Calculated properties

When (P, S)-codoped ZnTe (10^18.9 and 10^19.5 cm⁻³, respectively) grown at 1000 °C and an anion share of 0.3 is calculated with VASP (PBEsol with hybrid band edges), the log10 of the p-type carrier density in 1/cm³ is 18.89, the common logarithm of the compensating charge per cubic centimetre is 17.02, the log10 of the solubility limit in cm⁻³ is 19.32 and the thermodynamic supersaturation is -0.211 eV.
We ran HSE06+D3(BJ) on wurtzite ZnO (P63mc) (+2.4% biaxial strain in the (0001) plane) and found that its theoretical lowest direct band-gap energy E_dir is 2.513 eV. Experimentally, unstrained ZnO (P63mc) has a band gap of 3.37 eV (powder, 10 K, photoluminescence).
When CoCl2 (Pa-3) is calculated with PBE, the V/N is 18.5 A^3/atom. As measured, CoCl2 (R-3m) has a volume of 21.09 Å³/atom (diffraction).
We ran PBEsol on the (10-11) surface plane of Cu3Pt2 (R-3m) (9.2 Å slab) and found that its mean nearest-neighbour distance is 2.498 Å, its z_max − z_min of the slab's atomic positions is 8.001 Å and its minimum interatomic distance is 2.433 Å.
We ran r2SCAN+rVV10 on Nb2SnSe4 (R-3m) and found that its V/N is 22.7 A^3/atom.
When HfTiC2 (P-6m2) is calculated with PBE, the density of states N(E) averaged over approximately EF ± 0.4 eV is 0.147 states/eV per atom.
We ran a learned potential, quasi-harmonic to first order, on a structure that the potential relaxed and DFT didn't on Ni2GdB6 (Immm) and found that its MLIP-predicted CLTE at room temperature, averaged over the three axes is 8.2 ppm/K, its average coefficient of linear thermal expansion between 300 and 1000 K from a machine-learned interatomic potential is 10.2 ppm/K, its average Grüneisen parameter at room temperature from a machine-learning potential is 1.67, its MLIP-predicted isochoric thermal pressure coefficient at room temperature is 5.17 MPa/K, its αa(300 K) from a machine-learned interatomic potential is 9.6 ppm/K and its b-axis CTE at room temperature (ML potential) is 4.0 ppm/K.
We ran r2SCAN+U on VF4 (P2_1/c) and found that its V/N is 12.8 A^3/atom. In experiments on it, the volume is 12.83 Å³/atom (diffraction).
We ran r²SCAN on Nb3RhSe6 (P6_322) and found that its ρ_calc is 7.13 g/cm3, its cohesive energy is 4.91 eV per atom and its Fermi-level density of states is 0.45 per eV per atom.
We ran r²SCAN on IrOsLuB2 (C2/c) and found that its ρ_calc is 13.46 g/cm3, its decomposition energy (negative if stable) is 17 meV per atom, its cohesive energy is 7.05 eV per atom and its Fermi-level density of states is 0.21 per eV per atom.
When MgO (shear strain of +1.5% between the [110] and [001] directions) is calculated with r2SCAN+D4, the theoretical lowest direct band-gap energy E_dir is 5.744 eV. As measured, unstrained MgO (Fm-3m) has a band gap of 8.0 eV (probably optical gap).
When 6H-SiC (P6_3mc) (uniaxial [0001] strain of +0.8%) is calculated with GFN1-xTB (tight binding), the V/N is 11.3 A^3/atom. Experimentally, unstrained SiC (6-layer polytype, P63mc) has a volume of 10.36 Å³/atom (diffraction).